{"formula": "BaRb₂P₄O₁₂", "sg": "I4̄", "xc": "DFT (r2SCAN)", "m_e* in the ab plane [mₑ]": 0.52, "electron m* (∥ c) [mₑ]": 0.55}
{"formula": "Ga₃Ba₃Ge₂SbO₁₄", "sg": "P321", "xc": "DFT (PBEsol)", "volume per atom [Å3/atom]": 14.5}
{"formula": "Au3InGe", "sg": "P21/m", "xc": "DFT (r2SCAN)", "total DOS at the Fermi energy calculated with SOC [per eV per atom]": 0.36}
{"formula": "1L-PtSe₂/1L-TiNBr", "xc": "r2SCAN+rVV10 with HSE06 band edges", "remark": "this method failed a lab check: barrier for holes", "valence band offset of TiNBr with respect to PtSe₂ [eV]": -1.098}
{"formula": "ScY₃Ca₄Se₈", "sg": "R3̄m", "xc": "DFT (r2SCAN)", "heat of formation [eV per atom]": -2.12}
{"formula": "Be(0001)/Yb(100)", "xc": "r2SCAN+rVV10", "separation work [J/m²]": 2.27, "d_min (film–substrate) [angstrom]": 2.66}
{"formula": "Y2ZnAl2", "sg": "C2/m", "xc": "DFT (r2SCAN)", "heat of formation [eV per atom]": -0.50}
{"formula": "InSbSe₂", "sg": "R3̄m", "xc": "HSE06+SOC", "σ/τ at zero doping and T = 300 K [×10¹⁸ per Ω m s]": 14, "σ/τ at zero doping and T = 600 K [×10¹⁸ per Ω m s]": 23, "σ/τ at zero doping and T = 900 K [×10¹⁸ per Ω m s]": 37}
{"formula": "Cu₄Hf₃", "sg": "I4/mmm", "xc": "DFT (r2SCAN)", "mean Bader effective charge Q_B of Hf [e]": 1.05, "mean Bader effective charge Q_B of Cu [e]": -0.71}
{"formula": "CuSb₆O₁₆S₂", "sg": "P1̄", "xc": "r2SCAN+rVV10", "energy above the ground-state hull [meV atom⁻¹]": 10, "cohesive energy of the solid [eV per atom]": 4.34, "crystallographic density D_x [g/cm³]": 5.10, "E_form (SOC) [eV per atom]": -1.430}
{"formula": "Pd₄ZrAs₂", "sg": "P4₂/mnm", "xc": "DFT (r2SCAN)", "R at λ = 450 nm [%]": 47, "R at λ = 550 nm [%]": 50, "R at λ = 633 nm [%]": 55, "R at λ = 650 nm [%]": 56}
{"formula": "MnMoVTi", "sg": "F4̄3m", "xc": "DFT (r2SCAN)", "net magnetization [T]": 0.30, "spin polarization P at the Fermi energy [%]": -66}
{"formula": "C₂H₇O₈P₂Yb", "sg": "P1̄", "xc": "r2SCAN+rVV10", "unsigned on-site spin magnetic moment (Yb, w/ SOC) [Bohr magnetons]": 0.87, "total spin mag. moment incl. SO coupling [μB per formula unit]": 0.92}
{"formula": "In₂Cu₃Au", "sg": "Amm2", "xc": "DFT (PBEsol)", "lowest zone-centre optic mode frequency (negative when imaginary) [cm^-1]": 49.80, "electron-phonon mass enhancement parameter λ": 0.389, "electron mean free path at 300 K [nm]": 14.18}
{"formula": "AuY₂Ge", "sg": "Amm2", "xc": "DFT (r2SCAN)", "wavelength of the reflectance dip [nm]": 520, "reflectance at the local minimum of the reflection spectrum [%]": 45}
{"formula": "PaIBr₂", "sg": "Imm2", "xc": "r2SCAN+rVV10", "m_e* along a [mₑ]": 0.67, "electron m* (∥ c) [mₑ]": 3.5, "m_e* along b [mₑ]": 30}
{"formula": "BiAu₄Mn", "sg": "P4/mmm", "xc": "DFT (r2SCAN)", "mean Bader effective charge Q_B of Mn [e]": 1.08, "mean Bader effective charge Q_B of Au [e]": -0.41, "mean Bader effective charge Q_B of Bi [e]": 0.57}
{"formula": "V₂BaTeO₈", "sg": "P2₁/c", "case": "O vacancy, site 4e at 0.37 0.54 0.95", "xc": "DD-RSH-CAM", "double donor level (2+/1+) above E_v [eV]": 2.76, "double donor level (2+/1+) below E_c [eV]": 2.48}
{"formula": "AgCdInS3", "sg": "Cm", "case": "interstitial H", "xc": "r2SCAN+rVV10 with HSE06 band edges", "donor level (1+/0) above E_v [eV]": 1.23, "donor ionization energy (1+/0) [eV]": 0.02}
{"formula": "(010) AuCdCsS₂ surface", "sg": "Cmme", "case": "terminated by a half layer of Cs over S", "xc": "r2SCAN+rVV10", "Δz of surface Cs (positive away from the slab center) [angstrom]": -0.43}
{"formula": "FeSb₃", "sg": "Im3̄", "lab value": "FeSb3 (skutterudite, Im-3): mean speed of sound 2.39 km/s (film, 295 K, 57Fe nuclear inelastic scattering), Debye temperature 245 K (film, from elastic constants, nuclear inelastic scattering)", "xc": "DFT (r2SCAN)", "remark": "metallic, and in good metals electrons carry most of the heat", "ratio of bulk modulus to shear modulus": 1.41, "speed of sound (longitudinal) [km/s]": 4.41, "transverse sound velocity [km/s]": 2.66, "mean sound velocity v_m [km/s]": 2.94, "Debye temp. [K]": 302, "minimum phonon thermal conductivity [W m⁻¹ K⁻¹]": 0.64}
{"formula": "HfZr2RhAu2Al3", "sg": "Amm2", "xc": "DFT (r2SCAN)", "elastic stiffness C44 [GPa]": 67.6, "elastic stiffness C55 [GPa]": 98.1, "elastic stiffness C66 [GPa]": 99.7}
{"formula": "MnAg₂TeO₆", "sg": "R3", "xc": "r2SCAN+U", "centroid of the Ag-projected phonon DOS [cm^-1]": 84, "centroid of the Mn-projected phonon DOS [cm^-1]": 336, "centroid of the Te-projected phonon DOS [cm^-1]": 242, "centroid of the O-projected phonon DOS [cm^-1]": 446}
{"formula": "CuCaAs", "sg": "P6̄m2", "xc": "hybrid DFT (HSE06)", "calculated E_g [eV]": 0.00}
{"formula": "Cu₂B₂Se₃S", "sg": "C2", "case": "positive charge carriers (holes)", "xc": "r2SCAN+SOC", "maximum power factor per unit relaxation time (PF/τ) at 300 K [×10¹⁰ W/(m K² s)]": 11, "maximum power factor per unit relaxation time (PF/τ) at 600 K [×10¹⁰ W/(m K² s)]": 31, "maximum power factor per unit relaxation time (PF/τ) at 900 K [×10¹⁰ W/(m K² s)]": 47}
{"formula": "CaYPd4Sn2", "sg": "P-6m2", "xc": "DFT (r2SCAN)", "elastic stiffness C11 [GPa]": 172, "elastic stiffness C12 [GPa]": 80.9, "elastic stiffness C13 [GPa]": 55.8, "elastic stiffness C33 [GPa]": 111, "elastic stiffness C44 [GPa]": 33.4}
{"formula": "Hg₃MgS₂Se₂", "sg": "R3m", "xc": "DFT (PBEsol)", "remark": "without LO-TO splitting", "top zone-centre optical mode [cm^-1]": 299}
{"formula": "Ba(SCN)Cl·H₂O", "sg": "Pnma", "xc": "r2SCAN+rVV10", "volume per atom [Å3/atom]": 17.2}
{"formula": "BeTe(110)/CaSc₂O₄(001)", "xc": "r2SCAN+rVV10", "separation work [J/m²]": 0.80, "d_min (film–substrate) [angstrom]": 1.50, "interface dipole Δ [eV]": 1.52}
{"formula": "C8H16N2O8S2", "sg": "P-1", "xc": "r2SCAN+rVV10", "m_e* [mₑ]": 11.00}
{"formula": "Sn₃Co₂", "sg": "R3̄c", "xc": "DFT (r2SCAN)", "calculated fundamental gap including spin–orbit effects [eV]": 0.00}
{"formula": "Cu2Au2Ga", "sg": "C2/c", "xc": "DFT (r2SCAN)", "elastic stiffness C44 [GPa]": 28.7, "elastic stiffness C55 [GPa]": 24.5, "elastic stiffness C66 [GPa]": 35.8, "elastic stiffness C15 [GPa]": -17.7, "elastic stiffness C25 [GPa]": 4.6, "elastic stiffness C35 [GPa]": 14.4}